| compound | symmetry | system | method | remark | result | experiment |
|---|---|---|---|---|---|---|
| Ir<sub>3</sub>Pt<sub>4</sub>W | I4/mmm, #139 | - | GGA-PBEsol | - | electronic density of states near the Fermi level (within about 0.2 eV) 1.036 states/eV per atom | - |
| Mn<sub>3</sub>O<sub>2</sub>F<sub>4</sub> | P4<sub>2</sub>/mnm, #136 | - | r2SCAN+U and HSE06 | - | electronic contribution to the dielectric constant 3.24; ionic dielectric constant 4.83; refractive index 1.80; Δn 0.171; below-gap reflectance 0.082; clamped-ion polarisability 10.9 Å³ per formula unit | - |
| MgSnAsP | I212121 | Li on Mg's site, in the growth that favours it most | r2SCAN+rVV10 with HSE06 band edges | - | formation energy at the VBM for charge state 0 1.63 eV; formation energy at the VBM for charge state -1 1.68 eV | - |
| LaB | Cmcm, #63 | - | r2SCAN+rVV10 | - | formation energy from the elements -0.4 eV atom⁻¹ | - |
| PbSi<sub>4</sub>C | Imm2, #44 | - | LDA+SOC | - | theoretical bandgap 0.0 eV | - |
| Na3OCl | Pm-3m | O vacancy | r2SCAN with HSE06 band edges | further charges may be stable | (+2/+1) double donor level above the valence band 1.84 eV; (+2/+1) double donor level below the conduction band 1.74 eV; (+1/0) donor level above the valence band 2.78 eV; donor ionization energy (+1/0) 0.80 eV | - |
| Ga<sub>2</sub>Ag<sub>2</sub>SeS<sub>3</sub> | C2, #5 | vanadium on the Ga site | r2SCAN with HSE06 band edges | - | 300 K emission peak width (FWHM) for capture of a CBM electron by the +1 charge state 0.26 eV | - |
| Au<sub>3</sub>Ag<sub>2</sub>Ge | P2<sub>1</sub>/m, #11 | - | r2SCAN meta-GGA | - | CIE L* 86; a* coordinate in CIELAB color space 0.00; b* coordinate in CIELAB colour space 1; chroma in the CIE L*a*b* colour space 1 | - |
| Al<sub>2</sub>ZnTe<sub>4</sub> | P-42m, #111 | - | r2SCAN meta-GGA | - | cell volume per atom 31 Å³ per atom | - |
| In<sub>3</sub>AgPt<sub>2</sub>Y<sub>2</sub>La | Amm2, #38 | - | r2SCAN meta-GGA | - | imaginary part of the interband dielectric function at 3 eV 13; imaginary part of the interband dielectric function at 5 eV 6.3 | - |
| BeNi<sub>2</sub>Si<sub>2</sub> | P-3m1, #164 | - | r2SCAN meta-GGA | - | 3d-projected electron count per Ni site in the occupied bands 8.9; E<sub>F</sub>-referenced center of mass of the occupied Ni 3d partial DOS -3.32 eV; 3p-projected electron count per Si site in the occupied bands 2.8; E<sub>F</sub>-referenced center of mass of the occupied Si 3p partial DOS -5.29 eV | - |
| VTl<sub>2</sub>F<sub>6</sub> | Fm-3m, #225 | [111] axis strained uniaxially by +1.6% | GGA-PBEsol | - | lattice parameter a 8.505 Å; crystallographic density D<sub>x</sub> 6.196 g/cm3; nearest-neighbor distance averaged over all atoms 2.102 Å; shortest Tl nearest-neighbour distance 3.000 Å; first-shell Tl bond distance (max.) 3.044 Å; mean strain normal to the load axis -0.581 % | - |
| WZnMg<sub>2</sub>N<sub>4</sub> | I-42m, #121 | - | r2SCAN meta-GGA | - | elastic stiffness C11 196 GPa; elastic stiffness C12 112 GPa; elastic stiffness C13 113 GPa; elastic stiffness C33 207 GPa; elastic stiffness C44 86.0 GPa; elastic stiffness C66 91.1 GPa | - |
| orthorhombic I | - | - | HSE06+D3 | - | cell volume per atom 46 Å³ per atom | volume 41.15 Å³/atom (100 K, diffraction) |
| Ca2Pd6Sn | P-3m1 | (0001) surface, 17.9 Å film | r2SCAN meta-GGA | - | nearest-neighbor distance averaged over all atoms 2.683 Å; separation of the film's two opposite outermost atomic planes 15.87 Å; minimum atomic pair distance r<sub>min</sub> 2.573 Å | - |
| RhNb<sub>4</sub> | R-3m, #166 | - | r2SCAN meta-GGA | - | spectral width of the indefinite-permittivity range 0.00 eV; mean imaginary dielectric constant ε₂ due to interband transitions at wavelengths of 800 to 2500 nm 70 | - |
| Ba2BiInS5 | Cmc21 | S vacancy, site 4a at 0 0.5 0.91 | DD-RSH-CAM | further charges may be stable | (+2/0) transition level above the valence band 1.44 eV; (+2/0) transition level below the conduction band 1.17 eV | - |
| Zr<sub>4</sub>CN<sub>3</sub> | Pm-3m, #221 | - | r2SCAN meta-GGA | - | ε<sub>1</sub> at 633 nm -9.2; absorptive part ε<sub>2</sub> of the complex permittivity for 633 nm light 2.6 | - |
| NiMnSi | P-62m, #189 | - | r2SCAN meta-GGA | - | main component V<sub>zz</sub> of the EFG tensor at Mn -0.73 ×10²¹ V/m²; EFG asymmetry parameter η at the Mn site 0.64; Mn quadrupolar coupling magnitude 5.82 MHz; maximum manganese nuclear quadrupole resonance (NQR) frequency 1.63 MHz; main component V<sub>zz</sub> of the EFG tensor at Ni 0.21 ×10²¹ V/m²; EFG asymmetry parameter η at the Ni site 0.89 | - |
| IrTi<sub>2</sub>Te<sub>6</sub> | C2/m, #12 | - | r2SCAN+rVV10 | - | ε<sub>1</sub> at 633 nm 6.5; absorptive part ε<sub>2</sub> of the complex permittivity for 633 nm light 14 | - |
| wurtzite AlN | - | C<sub>N</sub>–Zn<sub>Al</sub> pair | r2SCAN meta-GGA | - | acceptor ionization energy (0/-1) 1.01 eV; (-1/-2) double acceptor level above the valence band 2.48 eV | - |
| GaAu | Pnma, #62 | - | r2SCAN meta-GGA | - | G 28 GPa; Young's modulus E 76 GPa | - |
| β-PbO | Pbcm, #57 | Cl<sub>O</sub> center, defect formation energy minimized over growth conditions | r2SCAN+rVV10 with HSE06 band edges | further charges may be stable | formation energy at the VBM for charge state +1 -0.45 eV; formation energy at the VBM for charge state -1 5.44 eV | - |
| LuTa3O9 | P21/m | - | Boltzmann equation in r2SCAN | - | wave-like tunneling fraction of the lattice thermal conductivity at 300 K from the Boltzmann transport equation with r2SCAN 10.39 %; highest-to-lowest directional ratio of lattice thermal conductivity κ<sub>l</sub> at 300 K obtained by solving the BTE with r2SCAN force constants 1.67; lowest directional κ<sub>L</sub> at 300 K (r2SCAN, phonon BTE) 4.64 W m⁻¹ K⁻¹; mean ratio of phonon line width to phonon frequency at 300 K (DFT-BTE, r2SCAN) 2.22 %; κ<sub>l</sub>,avg at T = 300 K (r²SCAN) 5.74 W m⁻¹ K⁻¹ | - |